Simulation summary

- IrCu2Zn6 (P-3m1, #164): DFT-r2SCAN field gradient Vzz (Cu) 0.01 ×10²¹ V/m²
- MgCrCl4 (C2/c, #15): r2SCAN+U+rVV10 field gradient Vzz (Mg) -0.72 ×10²¹ V/m², field gradient's asymmetry (Mg) 0.50, quadrupole coupling size (Mg) 3.45 MHz, highest NQR line (Mg) 0.991 MHz, field gradient Vzz (Cr) -6.61 ×10²¹ V/m², field gradient's asymmetry (Cr) 0.25
- VWPd6 (P-6m2, #187): DFT-r2SCAN sizes of spin moments (with spin-orbit coupling, V) 1.81 μB, sizes of spin moments (with spin-orbit coupling, W) 0.28 μB, net spin moment (with spin-orbit coupling) 1.42 μB per formula unit
- CsNaS (P4_2/mmc, #131): PET-OMAD-S (machine-learned potential) elastic constant C11 25.74 GPa, elastic constant C12 22.45 GPa, elastic constant C13 11.94 GPa, elastic constant C33 34.53 GPa, elastic constant C44 -25.48 GPa
- MgHgSi2As4 (I-4, #82), electrons: r2SCAN + spin-orbit coupling Seebeck coefficient at 300 K (doping 1e+18 per cm³) -227 μV/K, Seebeck coefficient at 300 K (doping 1e+19 per cm³) -110 μV/K, Seebeck coefficient at 300 K (doping 1e+20 per cm³) -54 μV/K
- Nb2WGe2 (P4/mbm): DFT-PBEsol elastic constant C33 276.6 GPa, elastic constant C44 136.6 GPa, Poisson's ratio (Hill average) 0.285, longitudinal speed of sound in a polycrystal 5.706 km/s, transverse speed of sound in a polycrystal 3.127 km/s, elastic Debye temperature 412.9 K
- TiCo4Zn3 (I4/mmm, #139): r2SCAN + spin-orbit coupling orbital moments (spins along [1 −1 0], Co) 0.069 μB, orbital moments (spins along c, Co) 0.053 μB
- Ca3Zn9Al2 (Immm, #71), (100) surface plane, Ca3Zn9Al2-terminated, with Ca3Zn9Al2 beneath: DFT-r2SCAN work function 3.9 eV
- Fe4RuIr3 (I4/mmm): DFT-r2SCAN field gradient's asymmetry (Fe) 0.98, field gradient Vzz (Ru) 0.10 ×10²¹ V/m², field gradient's asymmetry (Ru) 0.00, quadrupole coupling size (Ru) 1.16 MHz, highest NQR line (Ru) 0.348 MHz
- Fm-3m Au(111) on Fm-3m K2PdCl6(111): r2SCAN+rVV10 (remark: this method failed a lab check: work of separation) work of separation 0.661 J/m²
- Ag4ZnAl (Cmmm, #65): DFT-r2SCAN electrons per atom (filled shells, Ag 4d) 9.8, band centre from the Fermi level (filled shells, Ag 4d) -5.36 eV, electrons per atom (filled shells, Zn 3d) 10, band centre from the Fermi level (filled shells, Zn 3d) -7.91 eV, electrons per atom (filled shells, Al 3p) 2.9, band centre from the Fermi level (filled shells, Al 3p) -3.63 eV
- Bi3(TeO6)(BO3) (P6_3, #173), (10-10) surface plane, terminated by a half layer of O, with a half layer of O and O beneath: DFT-r2SCAN surface energy 0.9 J/m²
- Fm-3m YP(100) on top of P-3m1 TiS2(0001): r2SCAN+rVV10 with HSE06 band edges (remark: this method failed a lab check: a barrier's change between two metals on one substrate) electron barrier 0.260 eV, hole barrier 0.355 eV
- C17H16N2 (I4_1, #80): r2SCAN+rVV10 volume 10 Å³ per atom
- Al4Te3S3 (Cm): SCAN (remark: doubtful: it includes the strain energy of another functional's geometry) formation energy -0.9 eV per atom
- CrB-type YSi (Cmcm), +0.8% uniaxial strain along [100]: PET-OMat-S (machine-learned potential) volume 22 Å³ per atom
- Mn2ZrS4 (P4_122, #91): DFT-r2SCAN effective density of valence states at 300 K 1.6e+19 per cm³, distance to the next valence band of its spin 0.00 eV, distance to the valence top of the other spin 0.41 eV
- NbReSi (P-62m, #189): DFT-r2SCAN (remark: metallic, and in good metals electrons carry most of the heat) bulk over shear modulus 1.97, longitudinal sound speed 6.19 km/s, transverse sound speed 3.40 km/s, mean sound speed 3.79 km/s, Debye temperature 460 K, minimum lattice thermal conductivity 1.2 W/(m K); vs expt.: Debye temperature 331 K (hexagonal ZrNiAl-type, calorimetric, heat capacity)
- Cu3SbS4 (Pmn21), interstitial S, in the growth that favours it most: r2SCAN with HSE06 band edges (remark: further charges may be stable) formation energy with Fermi level at valence band top (charge 0) 1.48 eV
- FePtCu2 (P4mm, #99): DFT-r2SCAN lowest optical phonon at the zone centre (negative if imaginary) 105.2 cm⁻¹
- LaIrPtGa2 (P4/nmm, #129): DFT-r2SCAN electrons per atom (filled shells, La 5d) 2.0, band centre from the Fermi level (filled shells, La 5d) -2.95 eV, electrons per atom (filled shells, La 4f) 0.2, band centre from the Fermi level (filled shells, La 4f) -2.07 eV, electrons per atom (filled shells, Ir 5d) 8.0, band centre from the Fermi level (filled shells, Ir 5d) -2.75 eV
- FrAuGa (Cmce): DFT-r2SCAN plasmonic quality −ε1/ε2 at 633 nm 0.09, sunlight absorbed by an opaque piece 54 %, daylight through a 10 nm film 46 %, width of hyperbolic range 0.00 eV, mean interband ε2 from 800 to 2500 nm 26
- SrNi2O4 (P2_1/m, #11): r2SCAN+U magnetic moment 0.0 μB per atom
- I4/mmm NbGa3(112) on top of P6_3mc GaN(11-20): r2SCAN+rVV10 with HSE06 band edges (remark: this method failed a lab check: a barrier's change between two metals on one substrate) electron barrier 1.00 eV, hole barrier 2.20 eV